When Zr6GaBi2 (space group P-62m) is calculated with r2SCAN, the volume is 22.9 Å³ per atom. When SrMgF4 (space group P21/c) is calculated with r2SCAN, the volume is 13.4 Å³ per atom. When SrMgF4 (P21) is measured, the volume is 13.31 Å³/atom (298 K, diffraction). When MnAu6Zn12 (space group R-3) is calculated with r2SCAN, the volume is 15.6 Å³ per atom. When MnNi4Zn3 (space group R-3m) is calculated with r2SCAN, the volume is 11.8 Å³ per atom. We ran r2SCAN+rVV10 on Sn7Te8 (space group P4/mmm) and found that its volume is 32.2 Å³ per atom. When RbSbO2 (space group C2/c) is calculated with PET-OMAD-S (machine-learned potential), the volume is 20.8 Å³ per atom. When CO2 (space group P42/mnm) is calculated with HSE06+D3, the volume is 15.1 Å³ per atom. Experiment gives CO2 (Pa-3) a volume of 14.82 Å³/atom (150 K, diffraction). When Tl2Si2O7 (space group C2/m) is calculated with r2SCAN, the volume is 12.8 Å³ per atom. We ran PBEsol on Nb3Ru (space group Cmcm) and found that its volume is 16.3 Å³ per atom. When AgCu4 (space group I4/m) is calculated with PET-OMAD-S (machine-learned potential), the volume is 12.4 Å³ per atom. We ran BEEF-vdW on glaserite-type K3LuV2O8 and found that its volume is 17.0 Å³ per atom. Measurements on K3LuV2O8 (P-3m1) find a volume of 16.07 Å³/atom (293 K, diffraction). We ran PBEsol on TaTiSi (space group Cmcm) and found that its volume is 15.5 Å³ per atom. We ran r2SCAN+U on K3NpBr6 (space group P21/c) and found that its volume is 37.3 Å³ per atom. When Cu2CdSnTe3S (space group Cm) is calculated with HSE06+D3, the volume is 26.6 Å³ per atom. When Pd5PtAu6 (space group Immm) is calculated with r2SCAN, the volume is 16.2 Å³ per atom. We ran r2SCAN on Ag3CuS2 (space group I41/a) and found that its volume is 19.2 Å³ per atom. As measured, Ag3CuS2 (I41/amd) has a volume of 18.41 Å³/atom (diffraction).